Simulation summary

SrZrTeO6 in P312 | QSGW | calculated smallest direct gap: 6.427 eV
NiCm₆Si₂S₁₄ in P3 | HSE06 | calculated band-gap energy: 2.91 eV
Sc₆Fe₂Hg in Immm | r2SCAN | average screening contribution to the Sc 2p3/2 shift: -0.13 eV
ScZn₂SbS₅O in P1 | AM05 (remark: doubtful) | hole eff. mass (directional harmonic avg.): 1.083 m0
Na3DyCl6 in P21/c | r2SCAN+rVV10 | hole effective mass m_h* at 4° from the (001) normal: 1.7 m0 | effective mass of holes at 4° to the a-axis: 7.7 m0 | hole effective mass along the b axis: 9.7 m0
AsSeCl in P3m1 | r2SCAN+rVV10 | m_e* in the ab plane: 0.24 m0 | electron effective mass along [001]: 1.1 m0
La4SnGeN in Cmcm | r2SCAN | J_s: 0.024 T | spin polarization at the Fermi level: 36 %
CaF₂ in P4₂/mnm | PET-MAD-S 1.6 (machine-learned potential) | volume: 15.9 Å^3/atom [observed: CaF2 (Fm-3m): volume = 13.59 Å³/atom (298 K, diffraction)]
AgCdCl6 in P-1 | r2SCAN+rVV10 | conduction-band effective mass at 12° from [110]: 19 m0 | electron effective mass at 13° from c*: 36 m0
Pm3̄m NiAl(110) on a Fm3̄m CaO(100) substrate | r2SCAN+rVV10 with HSE06 band edges (remark: this method failed a lab check: a barrier's change between two metals on one substrate) | n-type Schottky barrier: 2.43 eV | p-type Schottky barrier: 2.88 eV
Ba₂SrSnO in Imma | r2SCAN+rVV10 | G: 29.7 GPa | Young's modulus: 72.9 GPa | Poisson's ratio ν: 0.23 | density: 5.41 g cm⁻³ | bulk modulus under hydrostatic loading: 44.3 GPa | A^U: 0.25
ZrO2 in P42/nmc | BLYP | clamped-ion dielectric permittivity ε(∞): 5.35 [observed: electronic permittivity = 4.9 (tetragonal, orientation average)]
TaPdTe₃S in P3m1 | rVV10 | volume: 25.5 Å^3/atom
V₃O₅F in C2/m | HSE06 | max. abs. magnetic moment per V atom (within atomic spheres): 1.49 μB
Pb2RuTaO6 in P4/mmm | WC | density of states N(E) averaged over approximately E_F ± 0.2 eV: 0.273 states/eV per atom | spin polarization near the Fermi level: -52.40 % | largest single-site spin moment (m_max): 0.583 μB
Sc₂GeN in R3̄m | r2SCAN | unsigned quadrupole coupling constant (QCC) of Ge: 114 MHz | highest pure quadrupole resonance frequency of germanium: 19.1 MHz | V_zz(N): 0.08 ×10²¹ V/m² | nitrogen electric field gradient (EFG) asymmetry parameter: 0.00 | unsigned quadrupole coupling constant (QCC) of N: 0.040 MHz | highest pure quadrupole resonance frequency of nitrogen: 0.030 MHz